* Mg substituting for Al or Ga at the Al0.25Ga0.75As/GaAs(001) interface, 1.56×10¹⁴ per cm²: DFT-r2SCAN ΔE_seg (GaAs bulk → interface) 0.00 eV, ΔE_seg (Al0.25Ga0.75As bulk → interface) -0.02 eV, partition energy in Al0.25Ga0.75As relative to GaAs 0.02 eV
* AlIn2AsP2 in No. 186: r2SCAN+rVV10 formation enthalpy -0.44 eV atom⁻¹
* Bi3Rh4Sr2 in No. 64: DFT-r2SCAN volume per atom 22.2 Å^3/atom
* In3Pd4Hf in No. 139: DFT-r2SCAN 5d orbital population per Hf atom (occupied states) 2.8, occupied Hf 5d band center relative to the Fermi level -3.03 eV, 4d orbital population per Pd atom (occupied states) 9.3, occupied Pd 4d band center relative to the Fermi level -3.57 eV, 5s orbital population per In atom (occupied states) 1.0, occupied In 5s band center relative to the Fermi level -6.68 eV
* Al5Co3Ti in No. 44, on the lattice of TiPt3Al5: DFT-r2SCAN average DOS within approximately ±0.2 eV of the Fermi level 0.820 states/eV per atom
* body-centered cubic molybdenum: r2SCAN0 elastic stiffness constant C11 562 GPa, elastic stiffness constant C12 169 GPa, elastic stiffness constant C13 169 GPa; vs expt.: C11 = 464.8 GPa (298 K, ultrasonic pulse superposition), C12 = 176 GPa (single crystal, 293 K, ultrasonic)
* UCdPb2O6 in No. 14: r2SCAN + SOC spin splitting of the valence band 0.00 meV, valence-band linear Rashba/Dresselhaus spin-splitting coefficient 0.00 eV Å, conduction band spin-splitting energy 0.00 meV, SOC-induced spin-splitting parameter α (conduction band) 0.00 eV Å
* GeF2 (germanium difluoride) in No. 19: r2SCAN+rVV10 shifted to the HSE06 gap direct absorption onset at α = 1 μm⁻¹ 5.64 eV, calculated offset of the absorption onset above the band gap 0.45 eV, direct absorption onset at α = 10 μm⁻¹ 5.91 eV, linear absorption coefficient (direct transitions, 589 nm) 0.00 per μm, η_max of an ideal 0.5 μm thick solar cell (direct transitions only) 0.0 %
* corundum alumina in No. 167, Hf–vacancy pair moving on the Al sublattice, q = -2: DFT-HSE06 migration barrier within the (0 0 1) plane 2.50 eV, maximum saddle-point energy of jumps in which the solute moves 2.33 eV
* ZnCu14Si in No. 38: DFT-r2SCAN mean Cu Bader volume 11.5 Å3, mean Zn Bader volume 11.2 Å3, mean Si Bader volume 13.5 Å3
* AgPt4Sr in No. 216, on the lattice of CaPt4Ag: optB88-vdW average DOS within approximately ±0.2 eV of the Fermi level 0.604 states/eV per atom
* calcioaravaipaite (AlPbCa2F9): r2SCAN+rVV10 minimum Al–F interatomic distance 1.79 Å, minimum Ca–F interatomic distance 2.26 Å, minimum Pb–F interatomic distance 2.33 Å
* Au6GeBi2 in No. 164: DFT-r2SCAN worst-axis ρ0λ 15.0 ×10⁻¹⁶ Ω m²
* Hf2CrIn in P4/mmm, +0.8% uniaxial strain along [100]: DFT-r2SCAN length of lattice vector c 6.839 Å, density ρ 11.44 g cm⁻³, average nearest-neighbor distance ⟨dNN⟩ 2.850 Å, shortest center-to-vertex distance in the Cr coordination polyhedron 2.781 Å, d_max from Cr to its first coordination shell 2.781 Å, mean strain normal to the load axis -0.277 %
* Ba3BO3As in No. 194, N substitutional on O: r2SCAN with HSE06 band edges (remark: further charges may be stable) trap depth Ec − Et (0/-) 1.66 eV
* GaPdSc3 in No. 63: DFT-r2SCAN Néel temperature TN 320 K, mean-field ordering temperature 569 K, bandwidth of the spin-wave dispersion 700 meV, fastest spin-wave speed 26 km s⁻¹
* Au4MgBa2Sb3 in No. 115: r2SCAN+rVV10 absorption cross section per unit volume of a small sphere in water from 400 to 700 nm 16 μm²/μm³, absorption cross section per unit volume of a small sphere in water from 700 to 1350 nm 6.8 μm²/μm³
* BiIrO4 in No. 2, neutral Bi vacancy, 36-atom cell: DFT-r2SCAN average DOS within approximately ±0.4 eV of the Fermi level 0.615 states/eV per atom
* Sc3Na2RbS6 in No. 8: DFT-PBEsol bulk elastic modulus 52 GPa
* In2TiO5 (indium titanate) in No. 62, O self-interstitial: DFT-HSE06 trap level Et − Ev (2+/+) 0.80 eV, trap depth Ec − Et (2+/+) 2.89 eV, trap level Et − Ev (+/0) 1.45 eV, donor ionization energy (+/0) 2.24 eV, trap level Et − Ev (0/2-) 2.48 eV, trap depth Ec − Et (0/2-) 1.22 eV
* TaTi8 in No. 139: DFT-HSE06 calculated band gap Eg 0.00 eV
* AlIn2As3 in No. 119, neutral Al vacancy, Al-rich: r2SCAN+rVV10 energy of formation 4.26 eV
* AlNb2N in No. 194: DFT-PBEsol frequency of the lowest Γ-point optical mode (negative values denote imaginary frequencies) 85.67 cm^-1, e-ph resistivity at 300 K (I ∥ ab) 34.38 μΩ cm, c-axis electron-phonon resistivity at 300 K 36.51 μΩ cm, electron-phonon interaction constant lambda 0.315, electron mean free path (EMFP) at 300 K 7.413 nm
* Al8Ga7SiSb16 in No. 1: HSEsol density ρ 4.88 g cm⁻³, energy relative to the most stable decomposition products 44 meV/atom
* C17H17NO in No. 4: r2SCAN+rVV10 modulus of elasticity in shear 4.6 GPa, elastic modulus (E) 12.2 GPa, Poisson ratio 0.34, density ρ 1.29 g cm⁻³, bulk modulus B 12.3 GPa, AU 0.71
* wurtzite AlAs in P63mc: DFT-r2SCAN net spin moment 0.00 μB per atom
* Al5Zn2Hf in No. 12: DFT-r2SCAN (remark: elastically unstable) elastic constant C11 144 GPa, elastic constant C12 42.0 GPa, elastic constant C13 57.3 GPa, elastic constant C22 211 GPa, elastic constant C23 42.5 GPa, elastic constant C33 153 GPa
* hexagonal TaSi2(10-10)/tetragonal Bi2OS2(001) interface: r2SCAN+rVV10 (remark: this method failed a lab check: work of separation) W_sep 1.36 J/m^2
* CuPdZrHf in No. 38: DFT-r2SCAN electric field gradient Vzz at Cu 4.16 ×10²¹ V/m², asymmetry parameter of the electric field gradient at Cu 0.17, magnitude of the Cu quadrupole coupling constant 22.1 MHz, frequency of the uppermost Cu NQR line 11.1 MHz
* CoCl2·H2O (010) in No. 33, outermost layer H, subsurface O, from the bulk band edges: r2SCAN+U+rVV10 valence band maximum below the vacuum level 6.83 eV
* L12 Ni3Ge in No. 221: DFT-r2SCAN net spin moment 0.00 μB per atom
* film of Ti3Ir on 3C-SiC(110): DFT-r2SCAN specific interfacial energy 0.71 J/m^2